{"compound": "cubic InCoMn2", "space_group": "F-43m", "system": "+3.6% biaxial strain in the (001) plane", "method": "PET-OMat-S (machine-learned potential)", "volume [Å³/atom]": 14.6}
{"compound": "low-temperature orthorhombic CuLa2O4", "system": "-1% biaxial strain in the (001) plane", "observed": "unstrained CuLa2O4 (Cmce): volume 13.63 Å³/atom (diffraction)", "method": "r2SCAN", "volume [Å³/atom]": 13.5}
{"compound": "orthorhombic Gd2BaSe4", "space_group": "Pnma", "system": "at 600 K", "method": "r2SCAN+rVV10", "lattice thermal conductivity (a) [W/(m K)]": 0.77, "lattice thermal conductivity (b) [W/(m K)]": 1.7, "lattice thermal conductivity (c) [W/(m K)]": 0.94}
{"compound": "Ca2Cu5Zn5", "space_group": "Pmmm", "method": "r2SCAN", "interband ε2 (3 eV)": 5.4, "interband ε2 (5 eV)": 4.7}
{"compound": "cubic ZnCo4Hf", "space_group": "F-43m", "method": "r2SCAN", "site moments (Hf) [μB]": -0.33, "site moments (Co) [μB]": 1.67, "site moments (Zn) [μB]": -0.04}
{"compound": "tetragonal ZnPd4Mg5", "space_group": "P4/mmm", "method": "r2SCAN", "volume [Å³/atom]": 16.0}
{"compound": "orthorhombic YBO2Se", "space_group": "Cmc21", "method": "r2SCAN", "field gradient Vzz (Y) [×10²¹ V/m²]": -5.67, "field gradient's asymmetry (Y)": 0.21, "field gradient Vzz (B) [×10²¹ V/m²]": 2.51, "field gradient's asymmetry (B)": 0.54, "quadrupole coupling size (B) [MHz]": 2.47, "highest NQR line (B) [MHz]": 1.29}
{"compound": "monoclinic InPtFeO5", "space_group": "P2/m", "method": "r2SCAN+U", "volume [Å³/atom]": 12.5}